First-principles data

With DFT-r2SCAN, we obtain for La2PtAl3 [P63/mmc] a Bader volume averaged over La sites of 22.8 Å3, a Bader volume averaged over Pt sites of 33.1 Å3 and a Bader volume averaged over Al sites of 16.4 Å3.
With r2SCAN+rVV10 shifted to the HSE06 gap, we obtain for trigonal BaEu2I6 [P-31m] an ordinary refractive index at 589 nm of 1.87 and a c-axis refractive index at 589 nm of 1.84.
With r2SCAN+U ΔSCF, scaled to measurement, we obtain for orthorhombic CaAlBO4 [Pnma] an est. first 4f-to-5d transition energy of Ce(III) in absorption of 3.45 eV.
Calculations on Ce(NH3)6(BH4)3 [P21212] with r2SCAN+rVV10 yield a magnetic moment of 0.0 μB per atom.
With DFT-HSE06, we obtain for a Ge_Ca center in monoclinic CaGe4O9 [C2] a (2+/0) defect level above the top of the valence band of 1.87 eV and a (2+/0) defect level below the bottom of the conduction band of 3.30 eV.
Calculations on trigonal In2RuO6 [P-31m] with DFT-r2SCAN yield a maximum local magnetic moment of 1.13 μB, a saturation magnetisation μ_0M_s of 0.22 T, an abs((N_↑ − N_↓)/(N_↑ + N_↓)) at EF of 100 % and an energetic preference for ferromagnetism over the lowest-lying alternative ordering of 16 meV per magnetic atom.
Calculations on hexagonal Co3Ru [P-6m2] (T/K = 600) with DFT-r2SCAN (remark: metallic, and in good metals electrons carry most of the heat; by PBEsol, their part is 46 W/(m K) at 300 K; the lattice part leaves out scattering by electrons, so may be too high) yield a κL along a of 4.2 W/m-K, a lattice thermal conductivity along the b axis of 4.2 W/m-K and a c-axis phonon thermal conductivity kph of 3.1 W/m-K.
Calculations on triclinic C10H15AuClOP [P-1] with r2SCAN+rVV10 yield a phosphorus electric field gradient (Vzz) of 7.84 ×10²¹ V/m², an EFG asymmetry (P) of 0.58, an oxygen electric field gradient (Vzz) of 12.3 ×10²¹ V/m², an EFG asymmetry (O) of 0.93, an absolute value of the nuclear quadrupole coupling constant of oxygen of 7.59 MHz and an O NQR frequency ν_NQR (highest line) of 2.03 MHz.
With DFT-r2SCAN, we obtain for orthorhombic AuSn [Pnma] a temperature coefficient of resistance (TCR) at 300 K of 0.34 % per K, an electrical resistivity at 77 K of 3.4 μΩ cm, a 300 K resistivity of a 8 nm line along the most conductive of the three axes of 23 μΩ cm, a 300 K current-weighted mean free path of conduction electrons of 6.6 nm, a Drude relaxation time at 300 K of 5.2 fs and a Wiedemann–Franz estimate of κe at T = 300 K of 48 W/m-K.
Calculations on monoclinic La4SnAsS2 [P2/m] with r2SCAN+rVV10 yield a Bader volume averaged over La sites of 23.5 Å3, a Bader volume averaged over Sn sites of 40.7 Å3, a Bader volume averaged over As sites of 35.5 Å3 and a Bader volume averaged over S sites of 30.4 Å3.
With DFT-r2SCAN, we obtain for cubic Cu2IrGa [F-43m] (remark: elastically unstable) an elastic tensor component C11 of 186 GPa, an elastic tensor component C12 of 205 GPa and an elastic tensor component C44 of 103 GPa.
With DFT-HSE06, we obtain for trigonal CaMn2Sb2 [P-3m1] a high-frequency relative permittivity of 9.85, an optical refractive index of 3.14, a linear birefringence of 0.053, an electronic zero-frequency reflectivity R(0) of 0.267 and a high-frequency polarizability α∞ of 23.1 Å³ per formula unit.
Calculations on the (101) tetragonal DyZn12 surface [I4/mmm] (top layer a half-occupied layer of Zn, then Zn and 4 Zn) with DFT-r2SCAN yield an electron work function of 4.4 eV.
With DFT-r2SCAN, we obtain for monoclinic Hf4CN2 [C2/m] a shortest Hf–N distance of 2.22 angstrom and a shortest Hf–C distance of 2.27 angstrom.
Calculations on a Si_i center in monoclinic La2SiO5 [P21/c] with r2SCAN with HSE06 band edges (remark: further charges may be stable) yield an E_ZPL (hole capture, initial charge 0) of 3.98 eV, a relaxation energy E_rel (hole capture, initial charge 0) of 0.89 eV, a mean phonon energy ħω for hole capture at q = 0 of 58 meV, a lower-bound estimate of the Huang–Rhys parameter S for hole trapping in charge state 0 of 15.4, a classical nonradiative hole-trapping barrier (defect charge 0 before capture) of 2.67 eV and an emission peak energy for radiative hole capture in charge state 0 of 3.09 eV.
Calculations on Ti3N2S [P63/mmc] with DFT-r2SCAN yield a width of the hyperbolic region of 0.00 eV and an average interband contribution to Im(ε) in the 800–2500 nm range of 65.
With DFT-PBEsol, we obtain for hexagonal In2CN2O2 [P63/mmc] a calculated bandgap energy of 2.0 eV.
With DFT-r2SCAN, we obtain for Sc2RuZn [P4/mmm] an elastic tensor component C11 of 195 GPa, an elastic tensor component C12 of 73.9 GPa, an elastic tensor component C13 of 74.3 GPa, an elastic tensor component C33 of 134 GPa, an elastic tensor component C44 of 52.2 GPa and an elastic tensor component C66 of 56.5 GPa.
Calculations on PtSn4 on CdS(0001) with r2SCAN with HSE06 band edges (remark: this method failed its lab check) yield a p-type Schottky barrier height of 2.04 eV.
Calculations on hexagonal AgRhO2 [P63/mmc] (lattice fixed to that of AuRhO2) with DFT-HSE06 yield a calculated direct gap Eg,dir of 2.671 eV.
Calculations on tetragonal Ta7Si [I4/mmm] with DFT-r2SCAN yield a DOS near EF (about ±0.4 eV) of 0.895 states/eV per atom.
With DFT-r2SCAN, we obtain for tetragonal Pb2(CO3)Cl2 [P4/mbm] a formation energy relative to the convex hull of 0.0 meV atom⁻¹, an atomisation energy per atom of 4.52 eV/atom, a density of 6.09 g/cm^3 and a formation energy per atom including spin-orbit coupling of -1.386 eV/atom. Experimentally, it has a density of 6.134 g/cm³ (phosgenite, single crystal, 288 K, synthetic crystals, specific gravity).
With DFT-r2SCAN, we obtain for cubic Rh6In2C [Fm-3m] a reflectance at a wavelength of 450 nm of 57 %, a reflectance at a wavelength of 550 nm of 67 %, a reflectance at a wavelength of 633 nm of 64 % and a reflectance at a wavelength of 650 nm of 64 %.
Calculations on Mg2Ag5Zn2 [P-6m2] with DFT-r2SCAN yield a real part ε1 of the complex permittivity for 633 nm light of -21 and an absorptive part ε2 of the complex permittivity for 633 nm light of 14.
With DFT-PBEsol, we obtain for tetragonal Cu2GaAsSe4 [I-42m] a lowest q = 0 optical phonon frequency ν_opt (minus sign if imaginary) of 42.78 cm⁻¹.
With DFT-HSE06, we obtain for orthorhombic CdTiO3 [Pnma] (ε_[001] = +1.6%, uniaxial) a calculated bandgap energy of 3.7 eV. As measured, unstrained CdTiO3 (Pnma) has a band gap of 2.8 eV (powder, diffuse reflectance).
With DFT-r2SCAN, we obtain for Ni2GaAl2 [P-3m1] a shortest Ni–Ga distance of 2.42 angstrom and a shortest Ni–Al distance of 2.44 angstrom.
With r2SCAN+rVV10, we obtain for monoclinic SnGeSeTe [P21/m] a lowest q = 0 optical phonon frequency ν_opt (minus sign if imaginary) of 29.67 cm⁻¹.
With DFT-r2SCAN, we obtain for La3Ag2Zn [P4/mmm] a real part ε1 of the complex permittivity for 633 nm light of -4.5 and an absorptive part ε2 of the complex permittivity for 633 nm light of 14.
Calculations on monoclinic NaRuO2 [C2/m] with SCAN (remark: the magnetic order is undecided) yield a magnetic moment of 0.2 μB per atom.
Calculations on orthorhombic BaCaZnSb2 [Cmc21] with r2SCAN+rVV10 yield a formation energy relative to the convex hull of 0.0 meV atom⁻¹, an atomisation energy per atom of 3.39 eV/atom, a density of 5.19 g/cm^3 and a formation energy per atom including spin-orbit coupling of -1.043 eV/atom.
Calculations on a Ti_i center in baddeleyite TiO2 with DFT-HSE06 (remark: further charges may be stable) yield a (+/0) defect level above the top of the valence band of 3.75 eV and a (+/0) defect level below the bottom of the conduction band of 0.09 eV.